## HfTaMnFe (P4mm)
r2SCAN results
Curie–Weiss θ: 294 K

## YMg3N3 (R-3m)
r2SCAN results
density: 3.68 g/cm3
signed distance to the hull of all other phases (positive above): 48 meV/atom
cohesive energy per atom: 4.54 eV per atom

## C2/m AlWO4(20-1) on F-43m BeTe(110)
r2SCAN+rVV10 results
W_sep: 0.49 J/m2
shortest distance across the interface: 1.59 angstrom
dipole-induced potential shift at the interface: 0.37 eV

## RbCdBr3 (Pnma), at 300 K
r2SCAN+rVV10 results
median heat-carrier speed in the least thermally conductive direction: 1.2 km s⁻¹
median phonon scattering time for heat-carrying modes in the direction of poorest heat conduction: 10 ps

## TeO2 (Pmc21)
r2SCAN+rVV10 shifted to the HSE06 gap results
long-wavelength index of refraction: 2.17
ε_∞: 4.69
real part of the complex refractive index at 589 nm: 2.24
double refraction at long wavelengths: 0.131
double refraction for 589 nm light: 0.154
Abbe's number: 23
measured: TeO2 (alpha, tetragonal paratellurite, P41212): electronic permittivity 5.38 (single crystal, along c, 300 K, FT-IR reflectance); TeO2 (phase not stated): refractive index 2.279 (linear index); TeO2 (tellurite, Pbca): size of the birefringence 0.35 (single crystal, at 671 nm)

## Pt(001)/Y2Si2O7(110) (thortveitite structure)
r2SCAN+rVV10 with HSE06 band edges results
n-type barrier height: 3.21 eV

## Fr2Ag2ZrSe4 (C222)
r2SCAN+rVV10 results
energy separation between the two highest valence bands: 0.09 eV

## Pd5B2 on GaAs(001)
r2SCAN results
interfacial energy per unit area (γ_int): 0.65 J/m2

## PtSSe/PtSe2 van der Waals heterostructure
r2SCAN+rVV10 results
binding energy per unit area: 14.93 meV Å⁻²
interlayer distance d: 3.441 angstrom
interface dipole (ID): -0.017 eV

## Ba5Au4In (P4/mmm)
r2SCAN results
position of the reflectivity dip: 400 nm
dip reflectance: 15 %

## (01-12)-oriented Sc8CO3N3 surface (R-3m), Sc4O2N2 termination above Sc4CON and, on the other side, Sc4CON termination above Sc4O2N2
r2SCAN results
surface energy averaged over both terminations: 1.36 J/m2
tensile surface stress averaged over both faces and all in-plane directions: 2.9 N/m

## CdLu3N (Pm-3m)
HSE06 results
lowest ω_opt(Γ) (< 0 if imaginary): 85.55 cm⁻¹